When melt-quenched amorphous (Ta2O5)0.491(Ga2O3)0.263(HfO2)0.246 is calculated with r²SCAN+rVV10 (remark: a learned potential made the glass; this method failed its lab check; its conductivities tend to be low), the Allen-Feldman thermal conductivity at 300 K is 0.662 W/(m K) and the thermal diffusivity at 300 K is 0.294 mm²/s.
When Cu(O2)F (C2221, No. 20) (at T = 600 K) is calculated with r²SCAN+rVV10, the median free path (heat carriers) is 8.8 nm, the median speed (heat carriers) is 3.2 km/s and the median lifetime (heat carriers) is 2.5 ps.
When Tl2Pb2US6 (thallium lead uranium sulfide) (C2/m, No. 12) is calculated with r²SCAN+rVV10 shifted to the HSE06 gap, the refractive index at long wavelengths is 2.74, the electronic permittivity is 7.48, the refractive index at 589 nm is 3.04, the birefringence at long wavelengths is 0.206, the birefringence at 589 nm is 0.334 and the onset of direct absorption at 1 per μm is 2.55 eV.
When Ca8Sn2Bi (C2/m) is calculated with r2SCAN, the nearest neighbours (Ca–Bi) is 3.19 Å and the nearest neighbours (Ca–Sn) is 3.20 Å.
When Sn2TiS2Se4 (P3m1, No. 156) is calculated with r²SCAN+D3(BJ), the lowest optical phonon at the zone centre (negative if imaginary) is 19.60 cm⁻¹.
When Cs2Ti(BO3)2 (R-3m, No. 166) is calculated with r2SCAN, the energy of formation is -2.64 eV/atom.
We ran r2SCAN on V2Ni2Pd (P4/mbm) and found that its field gradient Vzz (V) is 2.80 ×10²¹ V/m², its field gradient's asymmetry (V) is 0.56, its quadrupole coupling size (V) is 3.52 MHz, its highest NQR line (V) is 0.730 MHz, its field gradient Vzz (Ni) is 2.26 ×10²¹ V/m² and its field gradient's asymmetry (Ni) is 0.29.
When Cs2LiZrBr6 (cesium lithium zirconium bromide) (R-3m, No. 166) is calculated with r²SCAN+rVV10, the energy above hull is 22 meV/atom, the cohesive energy is 3.64 eV/atom and the density is 4.38 g/cm³.
We ran r²SCAN+U on a random solid solution of Sr3VRuO7 (I4/mmm, No. 139) and found that its mixing energy is -7.6 meV/atom, its interaction parameter is -0.182 eV per shared site, its density is 5.70 g/cm³ and its volume above Vegard's law is -0.5 %.
When AuZr2O2 (gold zirconium oxide) (I4/mmm, No. 139) is calculated with r2SCAN, the states at Fermi level with spin-orbit coupling is 0.45 per eV per atom.
When PuSe (plutonium monoselenide) (R-3m, No. 166) is calculated with r2SCAN, the mean Bader basin volume (Pu) is 22.3 Å³ and the mean Bader basin volume (Se) is 28.7 Å³.
When AuI (gold(I) iodide) (P42/ncm, No. 138) is calculated with r²SCAN+D4, the energy of formation is -0.05 eV/atom. In experiments on it, the formation enthalpy is 0 eV/atom (powder, 298.15 K, evaluated thermochemical table).
We ran r2SCAN on Pd8AgSb2 (Immm) and found that its absorption of a small sphere in water (400 to 700 nm) is 20 μm²/μm³ and its absorption of a small sphere in water (700 to 1350 nm) is 4.5 μm²/μm³.
When Nb4W5 (P-3m1) is calculated with HSE06 (remark: without LO-TO splitting), the top optical phonon is 249 cm-1.
When K2PdBr4 (potassium tetrabromopalladate(II)) (P4/mmm, No. 123) is calculated with r2SCAN, the Frohlich binding (hole) is 116 meV and the Frohlich binding (electron) is 60 meV.
When the complex formed by the H interstitial and an O vacancy (H_i–V_O) in zircon (ZrSiO4) is calculated with HSE06, the net spin moment (charge +3) is 0 μB, the net spin moment (charge -1) is 0 μB, the net spin moment (charge -2) is 1 μB and the net spin moment (charge -3) is 0 μB.
We ran PBEsol on Mn2YBiO6 (manganese yttrium bismuth oxide) (R3, No. 146) and found that its lowest optical phonon at the zone centre (negative if imaginary) is 110.3 cm⁻¹.
When Ni9CuSn2 (P4/mmm) is calculated with r2SCAN, the net spin moment (with spin-orbit coupling) is 2.68 μB per formula unit.
We ran r²SCAN+U on YNp2O6 (yttrium neptunium oxide) (P-1, No. 2) and found that its energy above hull is 19 meV/atom and its density is 9.35 g/cm³.
We ran MEAM (force field) on intermetallic MnFe5 (P6/mmm, No. 191) (remark: doubtful: the cell and its end members may not have kept one structure) and found that its energy of mixing from Fe and Mn in the P6/mmm structure is 10.65 meV/atom.
We ran r²SCAN+rVV10 on a (10-2) slab of CsW2ReTe3 (cesium tungsten rhenium telluride) (P21/m, No. 11) and found that its surface energy is 0.33 J/m2.
We ran EAM (force field) on Cu2Al3 (P-3m1) (+3.6% shear strain between [11-20] and [0001]) and found that its lowest optical phonon at the zone centre (negative if imaginary) is 173.0 cm⁻¹.
When Ti2Ni2In (P42/mnm) is calculated with r2SCAN, the calculated band gap is 0.00 eV.
When Mg2Ga6Sn (Imm2) is calculated with r2SCAN, the electrons per atom (filled shells, Sn 5p) is 2.1 and the band centre from the Fermi level (filled shells, Sn 5p) is -3.35 eV.
When a 2D sheet of CaGe2P2 (R-3m, No. 166) (1 layer thick) is calculated with HSE06+BSE, the binding energy of the lowest direct exciton is 0.369 eV.
When PbS(100) (Fm-3m) covered by MgAl2O4(100) (Fd-3m) is calculated with r²SCAN+rVV10, the shortest distance across is 2.18 Å.
When Tm5Si3C (P63/mcm, No. 193) is calculated with r2SCAN, the wavelength (dip in reflectance) is 660 nm and the reflectance (dip in reflectance) is 41 %.
When InSnVF6 (indium tin vanadium fluoride) (P1, No. 1) is calculated with r²SCAN+SOC, the spin magnetisation is 0.17 T.
When LaNiGe (I41md) is calculated with r2SCAN, the resistivity times mean free path along worst axis is 32.5 ×10⁻¹⁶ Ω m².
We ran SCAN on La2ZnSb4 (lanthanum zinc antimonide) (P-4m2, No. 115) (remark: doubtful: it includes the strain energy of another functional's geometry) and found that its energy of formation is -0.90 eV/atom.
When Ba3Mg2Cu2P4 (barium magnesium copper phosphide) (P-3m1, No. 164) is calculated with HSE06, the calculated band gap is 0.73 eV.
We ran r2SCAN on Cu2Zn3 (Imma) and found that its resistivity times mean free path along worst axis is 13.4 ×10⁻¹⁶ Ω m².